Task: estimate the DFT-PBE result for GdPdN (P4/nmm).
Answer: volume 15.8 Å³ per atom

Q: What does DFT-r2SCAN give for NaBa2VO5 (Pnma)?
A: The volume is 17.2 Å³ per atom.

Task: estimate the PET-OMAD-S (machine-learned potential) result for AgIn intermetallic (P-3m1).
Answer: volume 20.4 Å³ per atom

Q: What does r2SCAN+rVV10 give for Nd5Sb3 (neodymium antimonide) (P63/mcm)?
A: The volume is 30.3 Å³ per atom.

Task: estimate the DFT-PBEsol result for InBN2 (P-4m2) (-0.5% isotropic strain within the (110) plane).
Answer: volume 9.8 Å³ per atom

Q: What does SevenNet-0 (machine-learned potential) give for MgZnNi4O8 (I-4)?
A: The volume is 10.3 Å³ per atom.

Q: What does DFT-r2SCAN give for Cs2Nb3ReO12 (cesium niobium rhenium oxide) (R3m)?
A: The volume is 16.0 Å³ per atom.

Q: What does PET-MAD-S 1.6 (machine-learned potential) give for WTiC (Cmmm)?
A: The volume is 12.7 Å³ per atom.

Task: estimate the DFT-PBEsol result for BaAu2 intermetallic (P6/mmm) (-0.5% isotropic strain within the (10-10) plane).
Answer: volume 27.1 Å³ per atom
As measured, unstrained BaAu2 (P6/mmm) has a volume of 27.44 Å³/atom (diffraction).

Q: What does DFT-PBEsol give for antiperovskite MgCNi3 (at 3 GPa)?
A: The volume is 10.6 Å³ per atom.

Task: estimate the r2SCAN+U result for CeCu3Os4O12 (cerium copper osmium oxide) (Im-3).
Answer: volume 10.7 Å³ per atom

Task: estimate the DFT-r2SCAN result for TiPdSi (titanium palladium silicide) (Pnma).
Answer: volume 14.7 Å³ per atom

Task: estimate the DFT-r2SCAN result for CuRbTeO3 (P21/m).
Answer: volume 19.5 Å³ per atom

Q: What does LAK give for AlB2N2P (P3m1) (-3% biaxial strain in the (0001) plane)?
A: The volume is 9.2 Å³ per atom.

Task: estimate the DFT-r2SCAN result for Zr2Co2BeSi (Pmc21).
Answer: volume 14.0 Å³ per atom

Task: estimate the PET-OMAD-S (machine-learned potential) result for B3SbAs2 (Imm2).
Answer: volume 14.9 Å³ per atom